{"formula": "cubic Cu1 I4 Na3", "sg": "#217", "case": "nonmagnetic calculation", "xc": "r2SCAN+rVV10", "D_calc [g/cm³]": 4.41, "cohesive energy [eV/atom]": 2.72}
{"formula": "tetragonal B4 Ir4 Y1", "sg": "#86", "xc": "GGA-PBE", "mean atomic volume [Å3/atom]": 13}
{"formula": "orthorhombic B4 Ce1 Ta4", "sg": "#71", "xc": "GGA-PBE", "total magnetic moment per atom [μ_B/atom]": 0.0}
{"formula": "tetragonal Nb1 W2", "sg": "#139", "xc": "GGA-PBEsol", "remark": "without LO-TO splitting", "maximum zone-center phonon frequency (no LO-TO splitting) [1/cm]": 252}
{"formula": "γ''-NbNi3", "sg": "I4/mmm", "xc": "GGA-PBEsol", "mean atomic volume [Å3/atom]": 12, "measured": "volume = 12.14 Å³/atom (diffraction)"}
{"formula": "CuAl", "sg": "P2/m", "xc": "DFT-LDA", "computed band gap [eV]": 0.0, "measured": "CuAl (body-centered orthorhombic): band gap = 0 eV (metallic, no gap)"}
{"formula": "monoclinic Ga1 In1 N2", "sg": "#8", "case": "(010) face, 5.0 Å thin film", "xc": "HSE06@PBE", "surface electron affinity [eV]": 4.5}
{"formula": "LaCuTeSe", "sg": "Pmmn", "xc": "r²SCAN", "mean atomic volume [Å3/atom]": 27}